Computed values

DFT (r2SCAN) run on LuBO3 in C2/m finished: volume per atom = 12.6 Å3/atom; vs lab value: LuBO3 (R-3c): volume 11.31 Å³/atom (diffraction)
MACE-MPA-0 (machine-learned potential) run on MnFePd3Co3 in P2/m finished: lowest zone-center optical phonon frequency (negative if imaginary) = 73.47 cm-1
r2SCAN+rVV10 run on GaInAg2S4 in I-4, #82 finished: mass per unit volume = 4.83 g/cc, decomposition energy ΔEd (compound minus competing phases) = 0 meV per atom, atomization energy per atom = 3.63 eV per atom
DFT (r2SCAN) run on NaCl-type GdO finished: compression modulus = 152 GPa
LDA (VWN) run on AlScAs2 in R-3m, #166 finished: density of states within about 0.2 eV of the Fermi energy = 0.204 states/eV per atom, mean Fermi speed = 4.790 10⁵ m/s
hybrid DFT (HSE06) run on Li5BO4 in Pmmn finished: computed smallest direct band-gap energy Eg,dir = 7.31 eV
r2SCAN+rVV10 run on SnCd3Se5 in C222, #21 finished: volume per atom = 28.8 Å3/atom
scattering in proportion to the density of states in r2SCAN run on AlGaO3 in R-3, #148, temperature: 300, doping: 20 finished: S (n-type, 10²⁰ cm⁻³, 300 K, τ ∝ 1/DOS) = -29 μV K⁻¹, S (p = 10²⁰ cm⁻³, T = 300 K, τ⁻¹ ∝ DOS) = 282 μV K⁻¹
mBJ run on LiF in Fm-3m, #225, biaxially strained by -2% in the (111) plane finished: computed Eg^dir = 12.91 eV; vs lab value: unstrained LiF (NaCl structure, Fm-3m): band gap 13.6 eV
r2SCAN+rVV10 run on Al3YC3 in P6_3/mmc, #194 finished: formation energy from the elements = -0.45 eV per atom
DFT (r2SCAN) run on Ca4Nb2O9 in P3 finished: net magnetic moment μ = 0.00 μ_B/atom
r2SCAN+rVV10 run on C3H3N3Cl4 in C2, #5 finished: volume per atom = 15.7 Å3/atom
PBEsol+D3(BJ) run on K3OI in Pm-3m, #221, at a pressure of 6 GPa finished: harmonic mean of the directional hole effective masses = 1.035 m_e
DFT (r2SCAN) run on GdNiP in P-6m2 finished: maximum magnetic moment on an individual atom = 7.12 Bohr magnetons, saturation magnetization = 1.64 T, Fermi-level spin polarization magnitude = 40 %, E(lowest non-FM order) − E(FM) = 43 meV per magnetic atom
RPBE run on In4Y2ScAlN8 in P3m1 finished: harmonic mean of the directional hole effective masses = 0.601 m_e
DFT-PBE run on Cd2STe in P-4m2, #115, biaxially strained by -0.75% in the (001) plane finished: strain energy Es = 0.398 meV per atom, avg. in-plane stress (+ = tension) = -0.319 GPa
DFT (r2SCAN) run on SrSiF6 in P42/mcm finished: net magnetic moment μ = 0.00 μ_B/atom
PBE+D3(BJ) run on NbSeSBr2 in C2/m, #12, two-dimensional crystal, 2L finished: cleaving energy = 0.30 J/m²
DFT (r2SCAN) run on CuSeS in Pca2_1, #29 finished: width of the transparency window above the lowest plasmon = 0.00 eV, width of the energy window where the principal components of Re ε differ in sign = 0.00 eV, chroma = 21, CIELAB lightness = 56, red–green coordinate a* = -10, b* = -18
DFT (LDA) run on α-Li2O (remark: without LO-TO splitting) finished: highest-frequency Γ mode without LO–TO splitting = 563 cm-1; vs lab value: highest zone-centre phonon 520 cm⁻¹ (antifluorite, powder, Raman spectroscopy)
DFT (r2SCAN) run on Li2BaSrP2 in P-3m1 finished: net magnetic moment μ = 0.00 μ_B/atom
r2SCAN+rVV10 run on In2Hg5Te8 in I-4m2, #119 finished: formation energy from the elements = -0.27 eV per atom
DFT (r2SCAN) run on Ti3Ni2 in P-3m1 (remark: doubtful) finished: shear modulus (VRH average) = 38.24 GPa, VRH-averaged elastic modulus E = 104.9 GPa, elastic modulus C11 = 197.4 GPa, elastic modulus C12 = 113.4 GPa, elastic modulus C13 = 106.6 GPa, elastic modulus C33 = 185.0 GPa
DFT-PBEsol run on La3KCs2S6 in C2/m, #12 finished: volume per atom = 30.7 Å3/atom